First-principles data

monoclinic V₃Mn₂Te₈ in C2/m, No. 12 by r2SCAN+rVV10 → net magnetization 1.0 μB/atom
Cs3NaPb2F9 in P-3m1 by r2SCAN → free-carrier plasma energy without interband screening 1.21 eV, lowest bare plasma energy over all polarisations 0.29 eV, ħω of the lowest plasmon 0.80 eV, interband absorption onset energy 3.74 eV, photon-energy span of the clear window above the plasmon 2.94 eV, fraction of incident sunlight absorbed by an opaque specimen 89 %
monoclinic Ga₉Ba₁₉N₉ in C2/m, No. 12 by r2SCAN+rVV10 → B0 30 GPa
orthorhombic TlCsSbF₅ in Cmcm, No. 63 by r2SCAN → Sb-site Vzz -32.0 ×10²¹ V/m², ηQ(Sb) 0.12, Sb quadrupolar coupling magnitude 421 MHz, highest-frequency Sb NQR line 126 MHz
SrSnS2 in P21/c by r2SCAN+rVV10 → rms displacement of Sr along the a axis at 298 K 0.127 angstrom, RMS atomic displacement (Sr, b axis, 298 K) 0.105 angstrom, u_rms of Sr along c at 298 K 0.101 angstrom, rms displacement of Sn along the a axis at 298 K 0.105 angstrom, RMS atomic displacement (Sn, b axis, 298 K) 0.119 angstrom, u_rms of Sn along c at 298 K 0.117 angstrom
hexagonal Cr₆TiP₄ in P6̄m2, No. 187 by r2SCAN → free-carrier plasma frequency 0.82 eV, rms Fermi velocity ⟨v_F²⟩^(1/2) 0.97 ×10⁵ m/s, λ × ρ0 77.0 ×10⁻¹⁶ Ω m², min. plasma freq. 0.71 eV, highest plasma frequency ωp in any direction 0.87 eV, product of resistivity and electron mean free path along the most favourable axis 71.7 ×10⁻¹⁶ Ω m²
orthorhombic ZnK₂Te₂ in Ibam, No. 72 by QSGW with the vertex → Eg (QSGW with vertex corrections) 3.86 eV, minimum direct band gap from QSGW with vertex corrections 3.96 eV; vs observed: band gap = 3.0 eV (powder, optical)
tetragonal GaHg₂CuSe₄ in I4̄, No. 82, (110) facet, outermost layer Se, subsurface HgGa by r2SCAN+rVV10 → WF 4.2 eV
Rh (110) contact on CdZnTe₂ (100) [zincblende (110)] by r2SCAN+rVV10 with HSE06 band edges (remark: this method failed a lab check: a barrier's change between two metals on one substrate) → barrier height ΦBn 0.57 eV, barrier height ΦBp 0.96 eV
zincblende beryllium polonide in F4̄3m, No. 216 by r2SCAN+rVV10 → ρ_calc 7.25 g/cm³, energy relative to the most stable decomposition products -105 meV per atom, cohesive energy 3.28 eV/atom; vs observed: density = 7.3 g/cm³ (sphalerite)
h-boron nitride, carbon in an interstitial position by HSE06 → ZPL position for electron capture by a center of charge 0 3.22 eV, peak emission energy Eem for electron capture at charge 0 (if radiative) 2.51 eV, 300 K emission peak width (FWHM) for capture of a CBM electron by the 0 charge state 0.68 eV
orthorhombic CoOBr in Pmmn, No. 59 by r2SCAN+rVV10 → formation enthalpy -1.0 eV/atom